r²SCAN run on Hf3MoZr2C2N4 (space group No. 38) finished: D(E) averaged from about 0.4 eV below to about 0.4 eV above E_F = 0.273 states/eV per atom, highest zone-center phonon frequency of the computed cell = 619.7 cm⁻¹, highest spin magnetic moment among all atomic sites = 0.977 μB
r²SCAN run on cubic RbClO4 finished: atomic volume = 18.4 Å^3/atom [observed: volume 18.65 Å³/atom (diffraction)]